r²SCAN gives the tetragonal CuBaSeF(101) surface (P4/nmm, tetragonal) (terminated by Se over CuF, from the bulk band edges) a VBM depth below vacuum of 3.8 eV. When CuBaSeF (P4/nmm) is measured, the surface ionisation energy is 5.17 eV (film, XPS/UPS).
r2SCAN+rVV10 gives orthorhombic Cs3CdNO3I4 (Pnma, orthorhombic) a Cd-site V_zz of 2.52 ×10²¹ V/m², a (V_xx − V_yy)/V_zz at the Cd site of 0.47, a N-site V_zz of -0.167 ×10²¹ V/m², a (V_xx − V_yy)/V_zz at the N site of 0.05, a N quadrupolar coupling magnitude of 0.083 MHz and a maximum nitrogen nuclear quadrupole resonance (NQR) frequency of 0.063 MHz.
r²SCAN gives tetragonal Al4InAsSb4 (I-4, tetragonal) (1 GPa) a computed lowest direct band-gap energy E_dir of 1.757 eV.
PBEsol on HSE06 bands+SOC gives valence-band holes in tetragonal ZnCdTe2 (P-4m2, tetragonal) a 300 K drift mobility of 160 cm² V⁻¹ s⁻¹, a weighted mobility μ_w at 300 K of 38 cm² V⁻¹ s⁻¹, a carrier diffusion coefficient at 300 K of 4.1 cm²/s, a momentum scattering time (300 K) of 45 fs, an acoustic phonon contribution to resistivity (to the nearest 5%) of 5 and a conductivity effective mass at 300 K of 0.49 m_0.
r2SCAN+rVV10 predicts that the Mössbauer hyperfine parameters of 119Sn in orthorhombic SnBiSr2S5 (Cmc21, orthorhombic) has a Sn Mössbauer shift δ (w.r.t. CaSnO3 or SnO2) of 2.34 mm/s, a quadrupolar splitting for Sn of 1.19 mm/s, a Sn-site V_zz of 12.5 ×10²¹ V/m² and a (V_xx − V_yy)/V_zz at the Sn site of 0.98.
r2SCAN+rVV10 gives the triclinic Sn2H3CPO3Cl2(01-1) surface (P-1, triclinic) (terminated by SnH over Cl) an isotropic part of the surface stress tensor (positive for tension) of 0.1 N/m.
HSE06 predicts that rhombohedral WTa2Ba4O12 (R3m, rhombohedral) has a computed E_g of 4.3 eV.
r²SCAN predicts that hexagonal Ta3AsS3 (P63/m, hexagonal) has an occupation n_5d per Ta atom of 4.0, an occupied Ta 5d band centre relative to E_F of -3.24 eV, an occupation n_4s per As atom of 1.5, an occupied As 4s band centre relative to E_F of -12.17 eV, an occupation n_4p per As atom of 3.7 and an occupied As 4p band centre relative to E_F of -4.12 eV.
PBEsol predicts that triclinic ZnAg2SiS2TeSe (P1, triclinic) has a formation energy of -0.3 eV/atom.
Stillinger-Weber (force field) predicts that rhombohedral Zn4HgSTe4 (R3m, rhombohedral) (ε_[1-100] = -0.5%, uniaxial) has a lowest zone-centre optic mode frequency (negative when imaginary) of 30.34 cm-1.
r²SCAN gives cubic PtMoHf2 (Fm-3m, cubic) an imaginary part of the interband dielectric function at 0.5 eV of 61, an imaginary part of the interband dielectric function at 0.75 eV of 55, an imaginary part of the interband dielectric function at 1 eV of 40, an imaginary part of the interband dielectric function at 1.25 eV of 40, an imaginary part of the interband dielectric function at 1.5 eV of 37 and an imaginary part of the interband dielectric function at 2 eV of 24.
HSE06+D3(BJ) predicts that triclinic C20H10N4Se2 (P-1, triclinic) (remark: doubtful: it includes the strain energy of another functional's geometry) has a formation energy of 0.1 eV/atom.
r²SCAN gives akimotoite (magnesium metasilicate) a theoretical density of 3.81 g/cm³, an energy above the convex hull of competing phases of 109 meV per atom and an atomization energy per atom of 5.94 eV/atom. In experiments on MgSiO3 (R-3), the density is 3.795 g/cm³ (ilmenite structure, 298 K).
r²SCAN predicts that orthorhombic iron pernitride (Pnnm, orthorhombic) has a theoretical density of 5.77 g/cm³.
r²SCAN predicts that tetragonal IrBaGe3 (I4mm, tetragonal) has a volume of 21 Å^3/atom.
PBEsol gives trigonal ZnLiRbF6 (P312, trigonal) (ε_[0001] = -1.5%, uniaxial) a lowest zone-centre optic mode frequency (negative when imaginary) of 61.60 cm-1.
vdW-DF3-opt1 gives trigonal SnCoCuAu (P3m1, trigonal) (5 GPa) a computed E_g of 0.0 eV.
r2SCAN+U gives trigonal RuCoLiF6 (P-31c, trigonal) a density of states effective mass for electrons of 8.8 m_0, a N_c at 300 K of 6.5e+20 per cm³, an energy separation to the next conduction band of the same spin of 0.00 eV, an energy of the opposite-spin conduction band minimum above the CBM of 1.29 eV, an effective hole mass of 20 m_0 and a hole density-of-states effective mass of 20 m_0.
r²SCAN gives the monoclinic yttrium monosilicide(001) surface (P21/m, monoclinic) (terminated by Y over Si) a surface energy σ of 1.8 J/m².
r²SCAN gives orthorhombic Cu2Ti (Cmcm, orthorhombic) (absolute temperature 600 K) (remark: metallic, and in good metals electrons carry most of the heat; the lattice part leaves out scattering by electrons, so may be too high) a κ_ph ∥ a of 4.2 W m⁻¹ K⁻¹, a lattice thermal conductivity along the b axis of 4.1 W m⁻¹ K⁻¹ and a phonon thermal conductivity parallel to c of 3.7 W m⁻¹ K⁻¹.
r2SCAN+rVV10 predicts that Rb2H4TeO6 (C2/c) has a mean Rb Bader volume of 27.4 Å3, a mean H Bader volume of 1.6 Å3, a mean Te Bader volume of 8.7 Å3 and a mean O Bader volume of 17.0 Å3.
r²SCAN predicts that RbK2(CO3)2 (R-3m) has an oxygen site moment of 0.11 μ_B.
r²SCAN gives orthorhombic Zn2FeLa5 (Pbam, orthorhombic) a La 5d PDOS at E_F (states/eV/La atom) of 0.80, a La 4f PDOS at E_F (states/eV/La atom) of 0.096, a Fe 3d PDOS at E_F (states/eV/Fe atom) of 0.64 and a Zn 3d PDOS at E_F (states/eV/Zn atom) of 0.009.
r2SCAN+rVV10 predicts that monoclinic WAs2O8 (C2/m, monoclinic) has an in-plane electron effective mass of 0.80 m_0, a density of states effective mass for electrons of 2.2 m_0, a N_c at 300 K of 8.4e+19 per cm³, an energy separation between the two lowest conduction bands of 0.01 eV, an effective hole mass of 8.5 m_0 and a hole effective mass parallel to the layers of 5.7 m_0.
r²SCAN gives tetragonal SnMgLa2N (P4/mmm, tetragonal) a G of 46.7 GPa, a modulus of elasticity in tension of 116 GPa, a ν of 0.24, a theoretical density of 6.06 g/cm³, a bulk modulus of elasticity of 73.9 GPa and a universal anisotropic index of 0.71.
PBEsol predicts that Rb2Te (P4/nmm) has a lowest zone-centre optic mode frequency (negative when imaginary) of 30.71 cm-1.
HSE06 gives the complex formed by Al on the Zn site and Cl on the Te site (Al_Zn–Cl_Te) in cubic zinc telluride (F-43m, cubic) (remark: Al_Zn–Cl_Te(-2) can rearrange into a lower defect; the host may rearrange around Al_Zn–Cl_Te(-2); Al_Zn–Cl_Te can rearrange into a lower defect) a metastable E(-1/-2) - E_VBM of 1.87 eV and a metastable E_CBM - E(-1/-2) of 0.36 eV.
r²SCAN gives the orthorhombic IrSc2Ba3O9(130) surface (Immm, orthorhombic) (remark: may be polar) a surface energy σ of 1.2 J/m².
r2SCAN+rVV10 gives triclinic AuTlBr6 (P-1, triclinic) a single-layer electron affinity of 5.67 eV, a layer thickness d (between outermost atomic centres) of 4.48 Å, an interlayer distance in the bulk crystal of 5.93 Å and a closest interlayer contact distance of 3.25 Å.
HSE06 predicts that monoclinic Mg2Te3O8 (C2/c, monoclinic) has a formation energy of -1.6 eV/atom.
r²SCAN gives tetragonal AgRhSrP (P4/nmm, tetragonal) a mean Sr Bader volume of 19.8 Å3, a mean Rh Bader volume of 16.5 Å3, a mean Ag Bader volume of 27.3 Å3 and a mean P Bader volume of 21.9 Å3.
r²SCAN gives orthorhombic IrMnZr (Imma, orthorhombic) (remark: metallic, and in good metals electrons carry most of the heat) a B/G ratio of 1.87, a speed of sound (longitudinal) of 5.19 km/s, a transverse speed of sound of 2.90 km/s, an average sound velocity of 3.22 km/s, a Θ_D of 379 K and an amorphous limit of the lattice thermal conductivity of 0.95 W m⁻¹ K⁻¹.